First-principles data

r2SCAN+D4 run on Au2Ti (I4/mmm, no. 139) finished: lattice constant a = 3.423 Å, lattice constant c = 8.563 Å [experimental value: a = 3.419 Å]
GGA-PBE run on alpha-BeH2 (Ibam, no. 72) finished: lattice constant a = 4.147 Å, lattice constant b = 8.968 Å [experimental value: a = 4.16, b = 9.082, c = 7.707 Å (diffraction, on the paper's own axes)]